Simulation summary

| crystal | space group | case | method | remark | result | expt. |
|---|---|---|---|---|---|---|
| (H3PO)(PI3) | P1 | - | vdW-DF2 | - | formation energy -0.33 eV/atom | - |
| SnNa2O3 | No. 12 | - | DFT (r2SCAN) | - | static k value 8.7 | - |
| Rb3Hg2F7 | I4/mmm | - | hybrid DFT (HSE06) | - | theoretical direct band gap 4.68 eV | - |
| half-Heusler NiTiSi | - | uniaxial strain ∥ [001]: +2.4% | DFT (LDA) | doubtful | axial stress under uniaxial loading (tensile positive) 5.423 GPa | - |
| ordered ZrCoSb0.75As0.25 | No. 215 | - | DFT-PBE | doubtful | static k value 28.2 | - |
| Os2Eu | No. 227 | - | DFT (r2SCAN) | - | magnetic moment 1.82 μ_B/atom | - |
| Sn2Ir | No. 225 | - | MACE-MPA-0 (machine-learned potential) | - | volume 21.8 Å³/atom | volume 21.22 Å³/atom (diffraction) |
| EuRu2Ga2B | P4/mmm | - | DFT (r2SCAN) | - | largest local moment 6.62 μ_B; saturation magnetic polarisation J_s 0.00 T; abs(P(E_F)) 0.0 %; energy change from FM to the most stable non-FM ordering -16 meV per magnetic atom | - |
| CsAg2Sb2 | I4/mmm | - | DFT (r2SCAN) | - | density ρ 6.74 g/cm3; cohesion energy 2.51 eV/atom; DOS at the Fermi level 0.345 per eV per atom | - |
| TlBa2BiS4 | C2/m | - | hybrid DFT (HSE06) | - | theoretical band-gap energy 1.96 eV | - |
| Cu3Ac2NaO6 | No. 12 | - | r2SCAN+rVV10 | - | volume 13.6 Å³/atom | - |
| Cs3BAs2 | Immm | - | r2SCAN+rVV10 | - | formation energy -0.53 eV/atom | - |
| BaPS3 | No. 14 | - | hybrid DFT (HSE06) | - | theoretical band-gap energy 4.27 eV | band gap 4.3 eV (powder, 295 K, UV-vis diffuse reflectance) |
| BN | No. 187 | (0001) biaxial strain, ε_∥ = -3%, ε_⊥ = 0 | GFN1-xTB (tight binding) | - | E(ε) − E(0) 61.33 meV atom⁻¹; average in-plane stress (σ_xx + σ_yy)/2 (tensile > 0) -38.21 GPa | - |
| MgZnO2 | Pmc21 | temperature: 300, bands: hse06, carriers: holes, doping: 19 | perturbation theory (r2SCAN) | - | electronic contribution to the dielectric constant as entered in AMSET 3.4 | - |
| NaNCO | No. 160 | under biaxial strain of +1% in the (0001) plane | DFT-PBEsol | - | lowest q = 0 optical phonon frequency ν_opt (minus sign if imaginary) 112.2 1/cm | - |
| Mn3ZnF8 | No. 21 | - | r2SCAN+U+rVV10 | the magnetic order is undecided | largest local moment 4.26 μ_B; saturation magnetic polarisation J_s 0.34 T; energy change from FM to the most stable non-FM ordering -9 meV per magnetic atom | - |
| Ni2La2I | No. 194 | - | r2SCAN+rVV10 | - | density ρ 6.77 g/cm3; decomposition energy (negative if stable) -61 meV atom⁻¹; cohesion energy 4.72 eV/atom; DOS at the Fermi level 0.84 per eV per atom | - |
| Be2Ni2Mn | No. 107 | - | r2SCAN+rVV10 | - | magnetic moment 0.00 μ_B/atom | - |
| ordered Mg0.6Zn0.4O | No. 139 | - | MACE-MPA-0 (machine-learned potential) | - | formation energy -2.27 eV/atom | - |
| Hg2AgAsBr2 | No. 122 | - | r2SCAN+rVV10 | - | volume 29.8 Å³/atom | - |
| ordered Cs0.5Na0.5LaO2 | No. 26 | - | r2SCAN+rVV10 | - | density ρ 5.26 g/cm3; cohesion energy 5.53 eV/atom | - |
| KNiSnO4 | C2/m | - | DFT (r2SCAN) | - | density ρ 4.63 g/cm3; decomposition energy (negative if stable) 25 meV atom⁻¹; cohesion energy 4.46 eV/atom | - |
| ZnGaInO4 | No. 160 | under biaxial strain of -0.8% in the (0001) plane | HSEsol | - | theoretical direct band gap 2.696 eV | unstrained ZnGaInO4 (R-3m): band gap 3.27 eV (powder, optical gap) |
| IrNbGe | No. 62 | (0 0 1) facet, 7.5 Å thick | DFT-PBE | - | nearest-neighbor distance averaged over all atoms 2.553 Å; slab thickness between the outermost nuclei 6.147 Å; shortest interatomic contact 2.427 Å | - |
| AlCsCl4 | No. 62 | - | r2SCAN+rVV10 | - | volume 31.0 Å³/atom | volume 32.35 Å³/atom (diffraction) |
| PdBr2 | - | two-dimensional crystal, cell parameters taken from NiBr2 | rSCAN | - | workfunction 5.43 eV | - |
| InAlPAs | P3m1 | - | DFT-PBE | - | theoretical band-gap energy 0.98 eV | - |
| beta-Sn | No. 141 | (001) biaxial strain, ε_∥ = -2.4%, ε_⊥ = 0 | GFN1-xTB (tight binding) | - | lowest q = 0 optical phonon frequency ν_opt (minus sign if imaginary) -49.84 1/cm | - |
| rock-salt CdS | Fm-3m | - | DFT (LDA) | - | volume 19.2 Å³/atom | CdS (F-43m): volume 24.81 Å³/atom (diffraction) |
| SnGa2Co3 | No. 65 | - | DFT (r2SCAN) | - | density ρ 8.03 g/cm3; decomposition energy (negative if stable) 47 meV atom⁻¹; cohesion energy 3.93 eV/atom; DOS at the Fermi level 0.65 per eV per atom | - |
| ordered In0.5Ga0.5As | No. 156 | - | PBEsol+D3 | - | lowest q = 0 optical phonon frequency ν_opt (minus sign if imaginary) 40.55 1/cm | - |